Crystal & Space group & System & observed & Functional & Remark & Result \\
\hline
K$_{8}$CsBr(310) surface & #139 & - & - & r²SCAN+rVV10 & - & work function 2.16 eV \\
V2Ni & Fmmm & - & - & r2SCAN & - & colour CIELAB (L*) 81; colour CIELAB (a*) 2; colour CIELAB (b*) 5; colour CIELAB (C*) 5 \\
hexagonal Hf(10-11)/tetragonal CuAlS$_{2}$(101) interface & - & - & - & r²SCAN+rVV10 & this method failed a lab check: work of separation & work of separation 2.46 J/m² \\
Sr3Ir8B6 & Fmmm & - & - & r2SCAN & - & unscreened plasma energy of free electrons 3.19 eV; least unscreened plasma energy over polarisations 2.47 eV; lowest plasmon 15.09 eV; sunlight absorbed by an opaque piece 51 %; daylight through a 10 nm film 27 %; width of hyperbolic range 0.00 eV \\
Al$_{2}$Ag$_{3}$Au$_{3}$ & #189 & - & - & optB88-vdW & - & calculated band gap 0.00 eV \\
tetragonal calcium chloride & - & negative charge carriers (e⁻) & - & HSE06+SOC & - & highest power factor over relaxation time (with a coefficient of at least 100 microvolt per K, 600 K) 22 ×10¹⁰ W/(m K² s) \\
Y2Au3Si & Pmm2 & - & - & r2SCAN & - & reflectance (450 nm) 40 %; reflectance (550 nm) 52 %; reflectance (633 nm) 56 %; reflectance (650 nm) 56 % \\
GaAuV$_{4}$N$_{2}$ & #187 & - & - & r2SCAN & - & site moments (Au) 0.08 μB \\
Ag2SnTe2S & Cmc21 & S on Te's site, in the growth that favours it most & - & r²SCAN+rVV10 with HSE06 band edges & - & formation energy with Fermi level in mid gap 0.17 eV \\
Pt$_{4}$Pd$_{5}$Mg$_{2}$ & #2 & - & - & r2SCAN & - & mean Bader basin volume (Mg) 5.2 Å³; mean Bader basin volume (Pd) 16.4 Å³; mean Bader basin volume (Pt) 18.7 Å³ \\
Zr3Rh & Pm-3n & - & - & HSE06 & - & density of states within about 0.2 eV of the Fermi level 1.026 states/eV per atom; elastic constant C11 127.9 GPa; elastic constant C12 131.1 GPa; elastic constant C44 -117.8 GPa \\
Gd4Ga2O9 & P21/c & (001) surface & - & r2SCAN & - & surface energy 1.12 J/m2 \\
CsNa2SbS4 & I-42m & - & - & r²SCAN+rVV10 & - & field gradient Vzz (Cs) -2.24 ×10²¹ V/m²; field gradient's asymmetry (Cs) 0.00; quadrupole coupling size (Cs) 0.185 MHz; highest NQR line (Cs) 0.040 MHz; field gradient Vzz (Na) 1.30 ×10²¹ V/m²; field gradient's asymmetry (Na) 0.00 \\
WSi$_{5}$C$_{6}$ & #21 & - & - & GFN1-xTB (tight binding) & - & lowest optical phonon at the zone centre (negative if imaginary) 98.70 cm⁻¹ \\
SnAg$_{2}$Se$_{3}$ & #44 & Sn on the Ag site, under the most favorable growth conditions for the defect & - & r²SCAN+rVV10 with HSE06 band edges & - & formation energy with Fermi level in mid gap 1.06 eV \\
Ga$_{4}$CuNi$_{5}$ & #123 & -1.6% biaxial strain parallel to (001) & - & PET-OMAD-S (machine-learned potential) & - & energy relative to the unstrained cell 1.287 meV/atom; mean in-plane stress, positive in tension -0.904 GPa \\
AlLiP$_{2}$S$_{6}$ & #15 & calculated at 300 K & - & r²SCAN+rVV10 & - & frequency below which heat is carried in 100 nm grains (50%) 61 cm-1; frequency below which heat is carried in 100 nm grains (90%) 139 cm-1 \\
BaSbTe3 & P212121 & - & - & derived from perturbation theory for the dielectric response (r²SCAN) & - & largest principal refractive index 4.68; mean Born charge of Sb 4.87 e \\
LiBiO3 & Pccn & - & - & r2SCAN & - & elastic constant (C11) 138 GPa; elastic constant (C12) 69.6 GPa; elastic constant (C13) 43.9 GPa; elastic constant (C22) 197 GPa; elastic constant (C23) 67.8 GPa; elastic constant (C33) 216 GPa \\
Sn$_{2}$CdCl$_{6}$ & #12 & - & - & r²SCAN+rVV10 & - & exfoliation energy 21.1 meV/Å²; exfoliation energy 104 meV/atom; exfoliation energy without relaxing the layer 25.9 meV/Å² \\
ScYOSe$_{2}$ & #129 & - & - & r2SCAN & - & mean phonon frequency 213 cm-1; Debye temperature of the mean phonon frequency 409 K; widest phonon gap 17 cm-1; zero point energy 39.6 meV/atom; isochoric specific heat at 298 K 0.363 J/(g K) \\
P4/nmm TmOI(001) on R-3m Sr3V2O8(01-12) & - & - & - & r²SCAN+rVV10 & - & work of separation 0.289 J/m²; shortest distance across 3.23 Å; interface dipole -0.0862 eV \\
NbAgO$_{4}$ & #14 & - & - & r2SCAN & - & density 6.25 g/cm³; energy above competing phases 136 meV/atom; cohesive energy 5.06 eV/atom; states at Fermi level 0.10 per eV per atom \\
ZnNi$_{6}$Ti$_{5}$ & #71 & - & - & r2SCAN & - & interband ε2 (0.5 eV) 94; interband ε2 (0.75 eV) 51; interband ε2 (1 eV) 34; interband ε2 (1.25 eV) 21; interband ε2 (1.5 eV) 15; interband ε2 (2 eV) 13 \\
Sr$_{4}$GeI$_{4}$ & #12 & - & - & r²SCAN+rVV10 & - & formation energy -1.57 eV/atom \\
Ta$_{2}$SiSeTe & #156 & +2% [1-100] uniaxial strain & - & PBEsol & - & calculated band gap 0.00 eV \\
Al2Ge2O7 & C2/c & Ge vacancy & - & r²SCAN with HSE06 band edges & further charges may be stable & transition level above valence band (-2/-4) 4.31 eV; transition level below conduction band (-2/-4) 1.31 eV \\
VCu$_{3}$Te$_{3}$Se & #160 & - & - & r2SCAN & - & highest phonon frequency 337 cm-1; highest longitudinal phonon frequency at gamma 331 cm-1; mean phonon frequency 153 cm-1; Debye temperature of the mean phonon frequency 293 K; widest phonon gap 96 cm-1; zero point energy 28.4 meV/atom \\
TlSe-type In$_{0.5}$Ga$_{0.5}$Te & - & - & - & r²SCAN+SOC & The undoped crystal's own electrons and holes change the coefficient by 10 μV/K or more up to 10²⁰ per cm³ at 300 K, up to 10²⁰ at 600 K and up to 10²⁰ at 900 K, and the second set's often at heavier doping and lower temperature too. Those values, of which some even have their sign reversed, hang on the overlap, and on giving electrons and holes the same relaxation time. r2SCAN can close a real gap. HSE06 gives these bands a gap of 0.05 eV & undoped Seebeck coefficient (a, 300 K) 11 μV/K; undoped Seebeck coefficient (a, 600 K) 8 μV/K; undoped Seebeck coefficient (a, 900 K) -2 μV/K; undoped Seebeck coefficient (c, 300 K) -122 μV/K; undoped Seebeck coefficient (c, 600 K) -163 μV/K; undoped Seebeck coefficient (c, 900 K) -171 μV/K \\
rhombohedral BiAlO$_{3}$(11-20)/cubic PbS(110) interface & - & - & - & r²SCAN+rVV10 & - & shortest distance across 2.43 Å \\
AuNaS$_{4}$O$_{14}$ & #14 & - & volume 14.28 Å³/atom (153 K, diffraction) & r2SCAN & - & volume 14.8 Å³/atom \\
Re(0001)/lithium niobate-type LiNbO$_{3}$(11−20) interface & - & - & - & r²SCAN+rVV10 & this method failed a lab check: a work of adhesion's change between two substrates & work of separation 1.65 J/m²; work of adhesion (at most twice the metal's surface energy) 1.65 J/m²; contact angle 119 degrees \\